{"formula": "BaCaMg4P4", "sg": "Cmme", "xc": "LMBJ", "conduction-band effective mass [m_e]": 0.35}
{"formula": "rhombohedral LaGaO3", "sg": "R-3c", "measured": "volume = 11.91 Å³/atom (diffraction)", "xc": "SCAN+rVV10", "V/N [Å^3/atom]": 11.7}
{"formula": "LaxBi1−xInO3 (x = 0.5)/KTaO3 heterojunction, coherently strained to (001)-oriented SrSnO3", "xc": "a dielectric-dependent hybrid+SOC", "valence band offset E_v(first layer) − E_v(second layer) [eV]": 0.685, "calculated band gap E_g of the first layer [eV]": 4.02, "calculated band gap E_g of the second layer [eV]": 3.66}
{"formula": "full-Heusler ZrNi2Ga", "case": "(110) facet, 8.5 Å thick film", "xc": "r²SCAN+SOC", "average DOS within approximately ±0.2 eV of the Fermi level [states/eV per atom]": 0.562}
{"formula": "TbS2", "sg": "P21/c", "xc": "r²SCAN+rVV10", "bulk modulus B [GPa]": 91}
{"formula": "La6NiTe5", "sg": "C2/m", "xc": "r²SCAN+rVV10", "formation energy [eV per atom]": -1.56}
{"formula": "BaZnCrF7", "sg": "P21/c", "xc": "r²SCAN+U", "per-atom electron population of the occupied Ba(5p) states": 6.0, "occupied Ba 5p band centre relative to the VBM [eV]": -10.13, "per-atom electron population of the occupied Zn(3d) states": 10, "occupied Zn 3d band centre relative to the VBM [eV]": -3.81, "per-atom electron population of the occupied Cr(3d) states": 3.9, "occupied Cr 3d band centre relative to the VBM [eV]": -1.98}
{"formula": "CoVS3", "sg": "P21/m", "xc": "r²SCAN+rVV10", "energy above the ground-state hull [meV/atom]": 37, "atomization energy per atom [eV per atom]": 4.69, "density ρ [g cm⁻³]": 4.43}
{"formula": "Ca6MgGa", "sg": "C2/m", "xc": "HSE06", "average DOS within approximately ±0.4 eV of the Fermi level [states/eV per atom]": 0.631}
{"formula": "Ac2CuIrO8", "sg": "P-1", "xc": "r2SCAN", "formation energy [eV per atom]": -1.90}
{"formula": "BaPa2S6", "sg": "P-31m", "xc": "HSE06", "calculated band-gap energy [eV]": 2.90}
{"formula": "TaMn2B4", "sg": "Immm", "case": "(010) surface, 7.8 Å film", "xc": "r2SCAN", "average DOS within approximately ±0.2 eV of the Fermi level [states/eV per atom]": 0.361, "spin polarization near the Fermi level [%]": -12.79, "largest atomic spin magnetic moment [μB]": 3.107}
{"formula": "GeInF5", "sg": "C2/c", "case": "with the lattice vectors of GeBiF5", "xc": "sX-LDA", "calculated band-gap energy [eV]": 4.06}
{"formula": "Zn2CoO4", "sg": "P4122", "case": "temperature: 300 K", "xc": "r²SCAN+U", "frequency at which the normalised accumulated lattice thermal conductivity for 100 nm crystallites reaches 50% [cm⁻¹]": 74, "frequency at which the normalised accumulated lattice thermal conductivity for 100 nm crystallites reaches 90% [cm⁻¹]": 172}
{"formula": "Fe-Co-B amorphous alloy (12 at.% Co and 10 at.% B, balance Fe)", "xc": "r2SCAN", "remark": "a learned potential made the glass", "harmonic lattice specific heat C_V at 100 K [kJ/(kg K)]": 0.239, "harmonic lattice specific heat C_V at 150 K [kJ/(kg K)]": 0.330, "harmonic lattice specific heat C_V at 200 K [kJ/(kg K)]": 0.381, "harmonic lattice specific heat C_V at 250 K [kJ/(kg K)]": 0.411, "harmonic lattice specific heat C_V at 300 K [kJ/(kg K)]": 0.430, "harmonic lattice specific heat C_V at 400 K [kJ/(kg K)]": 0.451}
{"formula": "Nb4BN2", "sg": "Cmcm", "case": "(131) surface", "xc": "r2SCAN", "E_surf [J m-2]": 2.22}
{"formula": "SrSeS2", "sg": "P-421m", "case": "(101) facet", "xc": "r²SCAN+rVV10", "E_surf [J m-2]": 0.55}
{"formula": "Co3(BO3)2 kotoite", "xc": "r²SCAN+U and HSE06", "frequency of the strongest IR mode [cm⁻¹]": 1243, "integrated intensity of the strongest infrared absorption band [km/mol]": 2867, "combined IR intensity of all vibrational modes [km/mol]": 7974, "maximum polar-mode LO frequency ω_LO [cm⁻¹]": 1396}
{"formula": "C8H10N2O6", "sg": "P1", "xc": "SOGGA", "conduction-band effective mass [m_e]": 5.64}
{"formula": "SrAs2Se3S", "sg": "P1", "xc": "TM", "remark": "doubtful", "harmonic average of the effective mass of holes over crystal directions [m_e]": 1.282}
{"formula": "LaPtIn2", "sg": "Cmcm", "xc": "r2SCAN", "V_zz(La) [×10²¹ V/m²]": 11.1, "quadrupole asymmetry parameter for lanthanum": 0.24, "La quadrupolar coupling magnitude [MHz]": 55.4, "highest-frequency La NQR line [MHz]": 11.8}
{"formula": "Li4YTaO6", "sg": "C2", "xc": "r2SCAN", "nearest-neighbour bond length d(Ta–O) [Å]": 1.98, "nearest-neighbour bond length d(Li–O) [Å]": 2.02, "nearest-neighbour bond length d(Y–O) [Å]": 2.23}
{"formula": "AlGeO3", "sg": "P-31m", "case": "electrons", "xc": "r²SCAN+SOC", "maximum power factor divided by relaxation time at 300 K [×10¹⁰ W/(m K² s)]": 2.7, "maximum power factor divided by relaxation time at 600 K [×10¹⁰ W/(m K² s)]": 7.3, "maximum power factor divided by relaxation time at 900 K [×10¹⁰ W/(m K² s)]": 13}
{"formula": "NiCuZn2", "sg": "P4/mmm", "xc": "r2SCAN", "formation energy [eV per atom]": -0.17}
{"formula": "Al2V4O9", "sg": "P-3c1", "case": "(11-20) surface", "xc": "r2SCAN", "E_surf [J m-2]": 1.62}
{"formula": "MgZn3SeTe2S", "sg": "Pm", "xc": "r2SCAN", "lowest zone-center optical phonon frequency (negative if imaginary) [cm⁻¹]": 43.59}
{"formula": "MgCd2SSe2", "sg": "Immm", "xc": "r2SCAN", "V/N [Å^3/atom]": 21.4}
{"formula": "Y3Ni6Ge2", "sg": "Im-3m", "xc": "r2SCAN", "lowest optical phonon frequency ω_opt(Γ) [cm⁻¹]": 12, "ω_max(Γ) without LO-TO splitting [cm⁻¹]": 271}
{"formula": "La3Mg3Pt2Au", "sg": "P-62m", "xc": "r2SCAN", "bare intraband plasma frequency ħω_p [eV]": 3.36, "minimum unscreened plasma energy over polarizations [eV]": 2.81, "first (lowest) plasmon energy [eV]": 10.65, "negative of the ratio of the real to the imaginary part of the permittivity at 633 nm": 0.44, "solar absorptance at zero transmittance [%]": 38, "luminous transmittance of a 10 nm thick film [%]": 31}
{"formula": "BaSn2", "sg": "P-3m1", "case": "temperature: 300", "xc": "Boltzmann equation in r²SCAN+rVV10", "remark": "without scattering by electrons; metallic, and in good metals electrons carry most of the heat; the lattice part leaves out scattering by electrons, so may be too high", "average κ_lat (r2SCAN+vdW, 300 K) [W/m·K]": 9.28, "lattice thermal conductivity along the least conductive direction at 300 K (BTE, r2SCAN) [W/m·K]": 8.28, "r2SCAN Boltzmann-transport lattice thermal conductivity anisotropy (highest/lowest direction) at 300 K": 1.18}
{"formula": "Mn2AlCr3Se8", "sg": "R-3m", "case": "(01-12) facet, outermost layer a half layer of Mn, subsurface 2 Se and AlCr, from the bulk band edges", "xc": "r2SCAN", "surface ionization energy [eV]": 5.48}
{"formula": "TiAu8", "sg": "I4/mmm", "case": "platinum at the gold position (Pt_{Au}) (next to 11 Au and 1 Ti), site fraction 1/24", "xc": "r2SCAN", "unit-cell edge length a [Å]": 8.881, "c [Å]": 3.950, "average of the 12 shortest interatomic distances from the doping site [Å]": 2.911, "volume change per atom [%]": -0.474}